Calculated properties

ThZrN2Te in P21/m, #11 was studied in r2SCAN, where its electric field gradient V_zz at Th equals 20.7 ×10²¹ V/m², its EFG asymmetry (Th) equals 0.31, its magnitude of e²qQ/h at the Th site equals 1555 MHz, its highest nuclear quadrupole resonance frequency of thorium equals 458 MHz, its electric field gradient V_zz at Zr equals 12.4 ×10²¹ V/m² and its EFG asymmetry (Zr) equals 0.56.
Within r2SCAN, Ca5Mg4 in I4/mmm, #139 is found to have an electric field gradient V_zz at Mg of 0.21 ×10²¹ V/m², an EFG asymmetry (Mg) of 0.63, a magnitude of e²qQ/h at the Mg site of 1.02 MHz and a highest nuclear quadrupole resonance frequency of magnesium of 0.288 MHz.
CaPb2WO6 in P21/c, #14 was studied in r2SCAN, where its electric field gradient V_zz at Ca equals 0.53 ×10²¹ V/m², its EFG asymmetry (Ca) equals 0.74, its magnitude of e²qQ/h at the Ca site equals 0.523 MHz, its highest nuclear quadrupole resonance frequency of calcium equals 0.106 MHz, its electric field gradient V_zz at Pb equals -12.2 ×10²¹ V/m² and its EFG asymmetry (Pb) equals 0.46.
Within r²SCAN+rVV10, NdTeCl in P4/nmm is found to have an electric field gradient V_zz at Te of -9.18 ×10²¹ V/m², an EFG asymmetry (Te) of 0.00, an electric field gradient V_zz at Cl of 5.14 ×10²¹ V/m², an EFG asymmetry (Cl) of 0.00, a magnitude of e²qQ/h at the Cl site of 10.1 MHz and a highest nuclear quadrupole resonance frequency of chlorine of 5.07 MHz.
Within r2SCAN, La3NiSn7 in Amm2, #38 is found to have an electric field gradient V_zz at Ni of -0.75 ×10²¹ V/m², an EFG asymmetry (Ni) of 0.89, a magnitude of e²qQ/h at the Ni site of 2.94 MHz and a highest nuclear quadrupole resonance frequency of nickel of 1.65 MHz.
Within r2SCAN, VFe4Ga in Cmmm is found to have an electric field gradient V_zz at V of -1.80 ×10²¹ V/m², an EFG asymmetry (V) of 0.59, a magnitude of e²qQ/h at the V site of 2.26 MHz, a highest nuclear quadrupole resonance frequency of vanadium of 0.466 MHz, an electric field gradient V_zz at Ga of 1.37 ×10²¹ V/m² and an EFG asymmetry (Ga) of 0.33.
Within r²SCAN+rVV10, C10H14B2Cl4N2O4Pt in P-1, #2 is found to have an electric field gradient V_zz at N of 1.64 ×10²¹ V/m², an EFG asymmetry (N) of 0.26, a magnitude of e²qQ/h at the N site of 0.811 MHz, a highest nuclear quadrupole resonance frequency of nitrogen of 0.660 MHz, an electric field gradient V_zz at B of 2.94 ×10²¹ V/m² and an EFG asymmetry (B) of 0.29.
Within r2SCAN, SrCO3 in P21/m, #11 is found to have an electric field gradient V_zz at Sr of -3.04 ×10²¹ V/m², an EFG asymmetry (Sr) of 0.86, a magnitude of e²qQ/h at the Sr site of 22.4 MHz, a highest nuclear quadrupole resonance frequency of strontium of 3.51 MHz, an electric field gradient V_zz at C of 3.06 ×10²¹ V/m² and an EFG asymmetry (C) of 0.01. Experiment gives SrCO3 (Pnma) a field gradient asymmetry of 0.16 (for Sr, by nuclear magnetic resonance, on a powder) and a quadrupole coupling of 8.4 MHz (for Sr, for ⁸⁷Sr, by nuclear magnetic resonance, on a powder).